Lattice constant a: calculated and measured

HfVF6 (Fm-3m): calculated: hybrid DFT (HSE06) 8.157 Å; DFT (r2SCAN) 8.124 Å | expt.: 8.042 Å (diffraction)
U2Fe3Ge (P63/mmc): calculated: DFT-PBEsol 5.121 Å | expt.: 5.187 Å
Sr3Ru2O7 (I4/mmm): calculated: DFT-PBE 3.97 Å; DFT-PBEsol 3.902 Å; DFT (r2SCAN) 3.945 Å | expt.: 3.89 Å (body-centred tetragonal, n=2 Ruddlesden-Popper, single crystal); 3.89 Å (diffraction); 3.89 Å (Sr3Ti2O7 type)
La7Ir3 (P63mc): calculated: DFT (r2SCAN) 10.15 Å; DFT-PBE 10.22 Å | expt.: 10.238 Å (hexagonal Th7Fe3-type, powder x-ray diffraction); 10.238 Å (hexagonal Th7Fe3 type, diffraction)
InBi (P4/nmm): calculated: r2SCAN+D3(BJ) 4.843 Å; DFT-PBEsol 4.888 Å; DFT-PBE 4.961 Å; PBE+D3(BJ) 4.912 Å; DFT (r2SCAN) 4.873 Å | expt.: 5.015 Å; 5 Å (PH4I type (B10))
Cr (I-43m): calculated: DFT-PBE 8.832 Å | expt.: 8.735 Å (α-Mn type, 298 K, electrodeposited, X-ray diffraction); 8.72 Å (γ (A12), electrolytic)
ScTe (P63/mmc): calculated: DFT (r2SCAN) 4.131 Å; DFT-PBEsol 4.066 Å | expt.: 4.097 Å (293 K, diffraction)
La2MoO6 (I-42m): calculated: DFT-PBE 4.314 Å; DFT (r2SCAN) 4.284 Å; DFT-PBEsol 4.251 Å | expt.: 4.089 Å (diffraction)